DFT (PBEsol) run on zinc-blende ZnTe, biaxial ε∥ = -2.4%, (001) plane finished: volume = 27.3 Å³ per atom [observed: unstrained ZnTe (F-43m): volume = 28.22 Å³/atom (diffraction)]
r2SCAN meta-GGA run on Nb2NdCsO7 (P4/mmm, No. 123) finished: volume = 15.6 Å³ per atom [observed: Nb2NdCsO7 (Pmc21): volume = 15.13 Å³/atom (diffraction)]
PBE+D3(BJ) run on CdCaCl4 (C2/m, No. 12), sheet, layer number N = 1 finished: cleavage energy = 0.19 J/m²
r2SCAN meta-GGA run on YbF2 (P-62m, No. 189) finished: density = 9.15 g/cm³, energy above competing phases = 22 meV/atom, cohesive energy = 5.26 eV/atom, states at Fermi level = 0.26 per eV per atom [observed: YbF2 (cubic, Fm-3m): density = 7.985 g/cm³]
HSE06 hybrid DFT run on PdK2Sb2 (Cmcm, No. 63) finished: calculated least direct gap = 1.48 eV
r2SCAN, for the best-conducting or the mean polarisation run on SnAuLi (F-43m, No. 216) finished: energy of the lowest plasmon for the best-conducting or the mean polarisation = 3.31 eV
PBE0@PBE run on GaBP2 (R3m, No. 160), biaxial ε∥ = +2%, (0001) plane finished: calculated band gap = 1.96 eV
r2SCAN meta-GGA run on Sn2Ca (Imma, No. 74) finished: volume = 28.7 Å³ per atom
r2SCAN meta-GGA run on AuLi3C4 (R-3m, No. 166) finished: energy of formation = 0.13 eV per atom
HSE06 hybrid DFT run on BaRa2TeO6 (Fm-3m, No. 225) finished: energy of formation = -2.22 eV per atom
r2SCAN meta-GGA run on Pd2Ca2Ge (Fdd2, No. 43) finished: bulk modulus = 66 GPa
DFT (PBEsol) run on Y3PbC (Pm-3m) finished: Poisson's ratio (Hill average) = 0.199, longitudinal speed of sound in a polycrystal = 4.913 km/s, transverse speed of sound in a polycrystal = 3.012 km/s, elastic Debye temperature = 348.6 K
r2SCAN+rVV10 run on CuI2O6 (P21, No. 4) finished: density = 5.43 g/cm³, energy above competing phases = -51 meV/atom, cohesive energy = 3.13 eV/atom [observed: density = 5.275 g/cm³ (α, monoclinic)]
HSEsol run on SnRa2Br3Cl3 (P212121, No. 19) finished: energy of formation = -2.03 eV per atom
r2SCAN+rVV10 run on K2SiB6P (R-3m, No. 166) finished: energy of formation = -0.18 eV per atom
PBEsol on HSE06 bands + SOC run on ordered In0.5Al0.5N (P3m1, No. 156) finished: hole mobility at 300 K (in the basal plane) = 44.55 cm²/(V s), hole mobility at 300 K (along c) = 15.44 cm²/(V s), hole mobility at 300 K (in the strained plane, on average) = 44.55 cm²/(V s), hole mobility at 300 K (normal to the strained plane) = 15.44 cm²/(V s)
WC run on AlNi (P4/mmm, No. 123), using the NiZn cell parameters finished: calculated band gap = 0.00 eV [observed: unstrained AlNi (CsCl structure, Pm-3m): band gap = 0 eV (metallic, no gap)]
r2SCAN meta-GGA run on CoNaF3 (Cmcm, No. 63) finished: density = 4.08 g/cm³, energy above competing phases = 13 meV/atom, cohesive energy = 4.23 eV/atom
r2SCAN meta-GGA run on ZnCo2Mn2 (R-3m, No. 166) finished: density = 7.69 g/cm³, cohesive energy = 3.53 eV/atom, states at Fermi level = 0.51 per eV per atom
DFT (PBE) run on h-ScN finished: shear modulus (Hill average) = 70.11 GPa, Young's modulus (Hill average) = 183.7 GPa, Poisson's ratio (Hill average) = 0.310, longitudinal speed of sound in a polycrystal = 8.387 km/s, transverse speed of sound in a polycrystal = 4.400 km/s
DFT (PBEsol) run on ordered Ge0.25Si0.75 (P-4m2, No. 115) finished: elastic constant C33 = 146.6 GPa, elastic constant C44 = 71.36 GPa, Poisson's ratio (Hill average) = 0.224, Vickers hardness (empirical estimate) = 8.941 GPa, longitudinal speed of sound in a polycrystal = 7.260 km/s, transverse speed of sound in a polycrystal = 4.329 km/s
SevenNet-0 (machine-learned potential) run on MoWTaAs3 (P3m1, No. 156) finished: lowest optical phonon at the zone centre (negative if imaginary) = 69.51 cm⁻¹
r2SCAN+rVV10 run on Au4Ag9Li3Te8 (C2, No. 5) finished: bulk modulus = 45 GPa
HSE06 hybrid DFT run on Ba2ZnF6 (I4/mmm) finished: calculated band gap = 7.41 eV
DFT (PBEsol) run on A-La2O3, at 5 GPa finished: lattice constant a = 3.879 Å, lattice constant c = 5.877 Å, density = 7.063 g/cm³, mean distance to the nearest neighbour = 2.395 Å, shortest distance from La to its first shell of neighbours = 2.331 Å, longest distance from La to its first shell of neighbours = 2.653 Å [observed: La2O3 (D5_2 type, P-3m1) at ambient pressure: a = 3.94, c = 6.14 Å; La2O3 (P-3m1) at ambient pressure: density = 6.51 g/cm³ (theoretical full density)]
r2SCAN+rVV10 run on GeSb2S2Te2 (R3m, No. 160), sheet, layer number N = 1 finished: cleavage energy = 0.31 J/m²
r2SCAN meta-GGA run on Y3CI3 (C2/m, No. 12) finished: density = 5.03 g/cm³, energy above competing phases = 48 meV/atom, cohesive energy = 4.56 eV/atom, states at Fermi level = 0.20 per eV per atom
HSEsol run on delafossite TaAgN2 finished: net moment = 0.00 μB per atom
r2SCAN meta-GGA run on SrPb2Sn (P3m1) finished: net moment = 0.00 μB per atom
r2SCAN meta-GGA run on AlPt2Li (P4/mmm, No. 123) finished: volume = 13.4 Å³ per atom
Stillinger-Weber (force field) run on beta-HgS (F-43m, No. 216), at 1 GPa finished: volume = 24.8 Å³ per atom [observed: HgS (F-43m) at ambient pressure: volume = 25.05 Å³/atom (diffraction)]
r2SCAN with spin-orbit coupling, by independent particles and with the shift to HSE06's gap, where absorption reaches 1 per μm run on WLuSe2Br3 (P3, No. 143), gap: HSE06, wavelength: 589, thickness: 500 finished: photon energy at which absorption reaches 1 per μm with spin-orbit coupling = 1.58 eV